At the DFT-LDA level, cubic spinel zinc indate shows a calculated band gap of 1.26 eV.
At the DD-r2SCANH level, ordered CaCu2Te1.5Se0.5 (Cm) (at 1.5 GPa) shows a calculated band gap of 1.73 eV.
At the r²SCAN level, MoTe (P63/m) shows a calculated band gap of 0.00 eV.
At the HSE level, a configurationally random alloy of Sc0.108Y0.892N (Fm-3m) shows a calculated band gap of 1.09 eV.
According to HSE, CeBr3F (Pmma) has a calculated band gap of 1.54 eV.
According to HSE, ScGeTe (P4/nmm) has a calculated band gap of 0.00 eV.
At the HSE level, C6H6BBrO2 (P-1) shows a calculated band gap of 4.58 eV.
At the HSE level, U6ON5 (C2/m) shows a calculated band gap of 0.00 eV.
According to HSE, Sr3Y2Ag2O5Se2 (I4/mmm) has a calculated band gap of 2.13 eV.
At the HSE level, C10H11N3O2S (Cc) shows a calculated band gap of 4.22 eV.
At the HSE level, CaPd2F8 (C2/m) shows a calculated band gap of 3.24 eV.
At the r²SCAN level, La17Se24 (I-4) shows a calculated band gap of 0.00 eV.
According to r2SCAN+rVV10, BiSiTe3 (R-3) has a calculated band gap of 1.02 eV. Experiment gives it a band gap of 0.25 eV (infrared absorption edge).
According to r2SCANh, ordered Rb0.25K0.75HgSbTe2.5Se0.5 (Pm) has a calculated band gap of 1.55 eV.
At the HSE03 level, C6H6GaIO2 (P-1) shows a calculated band gap of 4.06 eV.
At the GGA-PBEsol level, LaIrCo2 (R-3m) (on the lattice of LaFeCo2) shows a calculated band gap of 0.00 eV.
According to r2SCAN+U, Ca6PuO8 (Fm-3m) has a calculated band gap of 1.90 eV.
According to HSE, Cs2YAgBr6 (Fm-3m) has a calculated band gap of 4.59 eV.
At the HSE level, Rb3Na2CuP2 (P63/mmc) shows a calculated band gap of 1.07 eV.
At the HSE level, Sc2S2Te (Immm) shows a calculated band gap of 1.60 eV.
According to GGA-PBEsol, a (10-10)-oriented surface of Y2Ni3Cu (P63/mmc) (8.8 Å film) has a calculated band gap of 0.00 eV.
According to r²SCAN, MgAu3B (Amm2) (on the lattice of MgRh3B) has a calculated band gap of 0.00 eV.
At the HSE level, Li2CuPdF6 (P1) shows a calculated band gap of 3.93 eV.
According to HSE, RbNa2Sn2Br7 (Imm2) has a calculated band gap of 1.57 eV.
According to r²SCAN, Y2MoWO8 (C2) has a calculated band gap of 0.00 eV.
According to r2SCAN+rVV10, ZrNbTe4 (P2/m) has a calculated band gap of 0.00 eV.
At the r²SCAN level, Sc2AuIn (P4/mmm) shows a calculated band gap of 0.00 eV.
According to PBEsol+DMFT, Co5SbTe2 (I4/mmm) has a calculated band gap of 0.00 eV.
At the HSE level, BaSr2I6 (C2/c) shows a calculated band gap of 4.94 eV.
According to GW (G0W0 from r2SCAN), NaC2O3N2H3 (P21/m) has a calculated band gap of 4.70 eV.
At the HSE level, a two-dimensional crystal of SnInSbTe4 (R3m) (2 layers) shows a calculated band gap of 0.30 eV.
According to HSE, CdSnSiO5 (C2/c) (at 4 GPa) has a calculated band gap of 4.37 eV.